Calculated properties

- rhombohedral CaK3Cs3Br8 (space group R-3m): r2SCAN+rVV10 volume 42 Å³/atom
- K2Tl2Te2Se (space group C2/m): r2SCAN+rVV10 sunlight absorbed by an opaque piece 64 %, daylight through a 10 nm film 66 %, width of hyperbolic range 0.69 eV, mean interband ε2 from 800 to 2500 nm 13
- ZrAgIn2 (space group P4/mmm): PBEsol lowest optical phonon at the zone centre (negative if imaginary) 89.13 cm⁻¹, resistivity from phonons at 300 K (in the basal plane) 16.80 μΩ cm, resistivity from phonons at 300 K (along c) 11.51 μΩ cm, electron-phonon coupling constant λ 0.216, electrons' mean free path at 300 K 13.04 nm
- triclinic AgRb6F8 (space group P-1): r²SCAN magnetisation 0.038 T
- CaY2Pd9 (space group P4/mmm): r²SCAN electrons per atom (filled shells, Y 4d) 2.0, band centre from the Fermi level (filled shells, Y 4d) -2.78 eV, electrons per atom (filled shells, Pd 4d) 9.4, band centre from the Fermi level (filled shells, Pd 4d) -2.42 eV
- tetragonal AgRb2Cl2F2 (space group I4/mmm): r²SCAN magnetisation 0.071 T, spin polarisation at Fermi level -76 %
- FeIr2Ge4 (space group C2/m): r²SCAN log moment slope with log volume 1.31, hydrostatic bulk modulus 103 GPa
- monoclinic InBiS (space group C2/m): GW (G₀W₀@r2SCAN) theoretical band gap 1.1 eV
- Pt7AlGe2 (space group I4/mmm): N12 density of states within about 0.2 eV of the Fermi level 0.436 states/eV per atom
- monoclinic SnSc2Se2S2 (space group Cm): r²SCAN mean electron mass 0.43 m_e
- Sr3P6O6N8 (space group P-3), interstitial O, in equilibrium with the phases into which the crystal would decompose: r2SCAN with HSE06 band edges formation energy with Fermi level at valence band top (charge +1) 4.18 eV, formation energy with Fermi level at valence band top (charge 0) 6.07 eV, formation energy with Fermi level at valence band top (charge -1) 6.12 eV, formation energy with Fermi level at valence band top (charge -2) 7.91 eV
- orthorhombic ZnSn3O4 (space group Amm2), -3% (001) biaxial strain: HSE06+D3 lattice constant a 3.763 Å, lattice constant b 7.198 Å, lattice constant c 9.774 Å, density 6.090 g/cm³, mean distance to the nearest neighbour 2.066 Å, shortest distance from Zn to its first shell of neighbours 1.970 Å
- orthorhombic Ir2LaB2 (space group Fddd): r²SCAN (remark: metallic, and in good metals electrons carry most of the heat) electronic thermal conductivity by Wiedemann Franz at 300 K 15 W/(m K), bulk over shear modulus 3.29, longitudinal sound speed 4.84 km/s, transverse sound speed 2.25 km/s, mean sound speed 2.53 km/s, Debye temperature 304 K, minimum lattice thermal conductivity 0.84 W/(m K); vs experimental value: Debye temperature 274 K (ceramic, calorimetric, specific heat)
- orthorhombic OsHoB2 (space group Pnma): r²SCAN interband ε2 (0.5 eV) 60, interband ε2 (0.75 eV) 26, interband ε2 (1 eV) 17, interband ε2 (1.25 eV) 16, interband ε2 (1.5 eV) 21, interband ε2 (2 eV) 19
- Ho5Os4Ge10 (space group P4/mbm): r²SCAN states at Fermi level with spin-orbit coupling 0.53 per eV per atom
- Cs3CePm2S6 (space group C2/m): r2SCAN+rVV10 nearest neighbours (Pm–S) 2.85 Å, nearest neighbours (Ce–S) 2.87 Å, nearest neighbours (Cs–S) 3.48 Å
- Cu2BeGeS4 (space group I-42m): HSE06 theoretical least direct gap 1.62 eV
- pyrochlore La2Hf2O7 (space group Fd-3m): revPBE+D3 highest phonon at Γ with LO-TO splitting 744 cm⁻¹
- rhombohedral PtTe (space group R-3m), -1.6% (0001) biaxial strain: HSE06+D3(BJ) density of states within about 0.2 eV of the Fermi level 0.372 states/eV per atom, mean Fermi velocity 10.14 10⁵ m/s, energy relative to the unstrained cell 5.631 meV/atom, mean in-plane stress, positive in tension -2.641 GPa
- monoclinic La4GeSbTe2 (space group P2/m): r2SCAN+rVV10 (remark: metallic, and in good metals electrons carry most of the heat) bulk over shear modulus 1.76, longitudinal sound speed 4.07 km/s, transverse sound speed 2.31 km/s, mean sound speed 2.57 km/s, Debye temperature 238 K, minimum lattice thermal conductivity 0.47 W/(m K)
- KBiMo2O8 (space group P-3m1): r²SCAN distance to the next valence band 0.56 eV
- cubic AlEuNaH6 (space group F-43m): r²SCAN electrons per atom (filled shells, Eu 5d) 1.5, band centre from the valence band top (filled shells, Eu 5d) -5.04 eV, electrons per atom (filled shells, Eu 4f) 7.0, band centre from the valence band top (filled shells, Eu 4f) -0.33 eV, electrons per atom (filled shells, Al 3p) 2.1, band centre from the valence band top (filled shells, Al 3p) -5.75 eV
- cubic ordered AlSb0.75P0.25 (space group P-43m): r²SCAN highest zone-centre vibration of the computed cell 363.4 cm⁻¹
- orthorhombic Ca2Tl2O5 (space group Cmc21): r2SCAN shifted to the HSE06 gap refractive index at 589 nm (along a) 2.25, refractive index at 589 nm (along b) 2.30, refractive index at 589 nm (along c) 2.39
- orthorhombic CoCrErSi2 (space group Cmme), (3 1 0)-oriented surface: r²SCAN surface energy 1.8 J/m2
- SrPd2(111) on top of Ag2BaS2(0001): r2SCAN+rVV10 shortest distance across 2.60 Å, interface dipole -1.93 eV
- chalcopyrite zinc tin phosphide, phosphorus-on-zinc antisite defect (P(Zn)): DD-RSH-CAM transition level above valence band (+3/+2) 0.33 eV, transition level below conduction band (+3/+2) 1.42 eV, transition level above valence band (+2/+1) 0.61 eV, transition level below conduction band (+2/+1) 1.14 eV, transition level above valence band (+1/0) 1.14 eV, transition level below conduction band (+1/0) 0.61 eV
- tetragonal BiFeCu (space group P4/nmm), +1.6% uniaxial strain parallel to [001]: PBEsol volume 17 Å³/atom
- orthorhombic V4As3 (space group Cmcm): PBEsol bulk modulus 173 GPa
- triclinic C3H10BaNO9P3 (space group P-1): r2SCAN+rVV10 elastic constant (C24) -3.9 GPa, elastic constant (C25) -3.2 GPa, elastic constant (C26) -0.4 GPa, elastic constant (C34) -16.0 GPa, elastic constant (C35) -4.1 GPa, elastic constant (C36) -5.4 GPa
- CsCuZnS2 (space group Cmme): r2SCAN+SOC r2SCAN gap with the coupling 2.29 eV
- monoclinic GaRuCa4 (space group C2/c): r²SCAN unscreened plasma energy of free electrons 2.51 eV, least unscreened plasma energy over polarisations 1.43 eV, lowest plasmon 9.92 eV, plasmonic quality −ε1/ε2 at 633 nm 0.24, sunlight absorbed by an opaque piece 43 %, daylight through a 10 nm film 34 %